Compound	Space group	Case	Functional	Remark	Result	observed
Ni$_{11}$Ge$_2$Se$_4$	P4mm	-	r2SCAN+rVV10	-	energy barrier for interlayer sliding 9.43 meV/Å²; interlayer slip barrier (harder-to-shear interface if there are two) 9.43 meV/Å²	-
In$_3$Cr$_2$Br$_9$	P3m1	-	r2SCAN+U+rVV10	-	E$_f$ -0.9 eV/atom	-
Al$_2$CrO$_5$	C2/c	-	r2SCAN+U	-	C44 140 GPa; C55 137 GPa; C66 128 GPa; C15 37.6 GPa; C25 7.3 GPa; C35 1.6 GPa	-
(0001)-oriented hexagonal close-packed Zn surface	-	Zn termination above Zn	r2SCAN	-	azimuthally averaged tensile surface stress 0.3 N/m	-
Gd3MgAlS7	P63	at 600 K	r2SCAN	-	cubic anharmonicity of the forces at classical thermal amplitudes as a percentage of the harmonic term 24; Γ$_{4ph}$ as a percentage of Γ$_{total}$ for heat-carrying phonons 11; Wigner coherence term as a percentage of total κ$_L$ 25	-
Ba$_3$Si$_4$	P4$_2$/mnm	-	r2SCAN + spin-orbit coupling	The undoped crystal's own electrons and holes change the coefficient by 10 μV/K or more up to 10¹⁹ per cm³ at 300 K, up to 10²⁰ at 600 K and up to 10²¹ at 900 K, and the second set's often at heavier doping and lower temperature too. Those values, of which some even have their sign reversed, hang on the gap, and on giving electrons and holes the same relaxation time. r2SCAN usually makes a gap too narrow. HSE06 gives these bands a gap of 0.33 eV	intrinsic electrical conductivity in the a direction divided by the relaxation time at 300 K 0.46 ×10¹⁸ per Ω m s; intrinsic electrical conductivity in the a direction divided by the relaxation time at 600 K 2.8 ×10¹⁸ per Ω m s; intrinsic electrical conductivity in the a direction divided by the relaxation time at 900 K 6.7 ×10¹⁸ per Ω m s; intrinsic c-axis conductivity normalised by the relaxation time τ at 300 K 0.17 ×10¹⁸ per Ω m s; intrinsic c-axis conductivity normalised by the relaxation time τ at 600 K 1.5 ×10¹⁸ per Ω m s; intrinsic c-axis conductivity normalised by the relaxation time τ at 900 K 3.8 ×10¹⁸ per Ω m s	-
ordered CoPdSn$_{0.25}$Ge$_{0.75}$	Amm2	-	r2SCAN	-	magnetic moment per atom 0.0 μB/atom	-
AuV$_2$O$_6$	P$\bar{1}$	-	r2SCAN+U	-	computed band-gap energy 0.6 eV	-
Gd$_3$Si$_5$/Si(111) interface	-	-	r2SCAN with HSE06 band edges	4f levels left out	electron Schottky barrier 0.241 eV; hole Schottky barrier 0.878 eV	-
La5ZnSe4	I4/m	-	r2SCAN+rVV10	-	occupation n_4p per Se atom 4.4; centroid of the occupied Se 4p PDOS (E$_F$ = 0) -4.17 eV	-
GeS$_2$	P3$_1$21	(0001) biaxial strain, ε = +0.75%	r2SCAN	-	volume 24 Å³/atom	unstrained GeS2 (I-42d): volume = 22.88 Å³/atom (diffraction)
ordered AgGa$_{0.5}$Al$_{0.5}$Se$_2$	I$\bar{4}$	H in an interstitial position, in the growth limit that most favours this defect	r2SCAN+rVV10 with HSE06 band edges	-	formation energy ΔE$_f$ with the Fermi level at the center of the bandgap 1.66 eV	-
Ca$_2$HfPt$_7$P$_3$	I$\bar{4}$m2	-	r2SCAN	-	computed fundamental gap including spin–orbit effects 0.00 eV	-
C$_{12}$H$_{15}$FN$_2$O$_4$	C2	-	r2SCAN+rVV10	-	occupation n_2p per C atom 2.6; mean energy of the filled carbon 2p states measured from the valence band edge -5.12 eV; occupation n_1s per H atom 0.6; mean energy of the filled hydrogen 1s states measured from the valence band edge -5.44 eV; occupation n_2p per O atom 4.7; mean energy of the filled oxygen 2p states measured from the valence band edge -3.38 eV	-
S$_4$I$_2$O$_{15}$	P1	holes	r2SCAN + spin-orbit coupling	The holes are so heavy that they may hop rather than move in bands, which the calculation assumes	S at carrier concentration 1e+18 cm⁻³ and T = 300 K 645 μV K⁻¹; S at carrier concentration 1e+19 cm⁻³ and T = 300 K 447 μV K⁻¹; S at carrier concentration 1e+20 cm⁻³ and T = 300 K 252 μV K⁻¹; S at carrier concentration 1e+21 cm⁻³ and T = 300 K 80 μV K⁻¹	-
(011)-oriented Hf$_3$ZnN surface	Cmcm	-	r2SCAN	-	E$_{vac}$ − E$_F$ 3.7 eV	-
Nb$_3$Co$_4$B$_7$	Cmcm	-	r2SCAN	-	average imaginary part of the interband relative permittivity (800–2500 nm) 45	-
a-Ta$_2$Ti$_2$O$_9$ on GaN	-	-	dielectric-dependent PBE0	a learned potential made the glass	computed band gap of the dielectric 5.15 eV	-
Fe$_5$Co$_3$PtNi	P4mm	-	HSE06	doubtful: it includes the strain energy of another functional's geometry	E$_f$ -0.4 eV/atom	-
BaMg$_3$Au	P2$_1$/m	-	r2SCAN	-	C46 -5.5 GPa	-
K2TlGdI6	P21/c	-	an estimate of Ce³⁺'s light (PBEsol ΔSCF and a learned potential's force constants)	-	estimated Stokes shift of the Ce³⁺ emission 0.15 eV; est. emission FWHM per band (Ce³⁺ doublet, 300 K) 146 meV	-
Hf$_2$Ni$_3$	Cmce	-	LDA	doubtful: it includes the strain energy of another functional's geometry	E$_f$ -0.4 eV/atom	-
BaAu$_2$SnS$_4$	I222	-	HSE06 + spin-orbit coupling	-	undoped Seebeck coefficient α at 900 K (scattering rate ∝ DOS) -265 μV K⁻¹	-
Hf2RuPdSb2	I-42d	at 600 K	r2SCAN	-	frequency ω at which the normalized cumulative κ$_L$ reaches 50% 58 cm⁻¹; frequency ω at which the normalized cumulative κ$_L$ reaches 90% 126 cm⁻¹	-